First-principles data

## KLuS2 in R-3m
GGA-PBEsol results
B0: 49 GPa

## Na4MgZn3As4 in I-42m, No. 121
DFT-LDA results
B0: 45 GPa

## Cs2RbInCl6 in Fm-3m, No. 225
r2SCAN+rVV10 results
B0: 21 GPa

## Ti2RuCu in P4mm, No. 99
GGA-PBEsol results
B0: 170 GPa

## Pd2AgCd in Fm-3m
r2SCAN meta-GGA results
B0: 133 GPa

## KMgP in P4/nmm, No. 129
PET-OMAD-S (machine-learned potential) results
B0: 30 GPa

## tetragonal LaC2
GGA-PBE results
B0: 96 GPa
experimental value: bulk modulus = 76.3 GPa (tetragonal CaC2-type, 300 K, synchrotron powder XRD in diamond anvil cell)

## ZrCo3B2 in P6/mmm
GGA-PBE results
B0: 247 GPa

## U2VN4 in I4/mmm
r2SCAN meta-GGA results
B0: 185 GPa

## Lu2Hf2BS3 in R-3m, No. 166, spin polarization neglected
GGA-PBE results
B0: 116 GPa

## BaSrCd4As4 in C2/m
PET-OMAD-S (machine-learned potential) results
B0: 49 GPa

## L21 NbRu2Al
GGA-PBEsol results
B0: 251 GPa

## HfZr3Ni4Sn4 in P-43m, No. 215
PET-OMAD-S (machine-learned potential) results
B0: 126 GPa

## ThCoGa in P-62m, no spin
r2SCAN meta-GGA results
B0: 118 GPa

## nickeline (NiAs), at 2 gigapascals
GGA-PBEsol results
B0: 164 GPa

## SrPd in Cmcm
r2SCAN meta-GGA results
B0: 43 GPa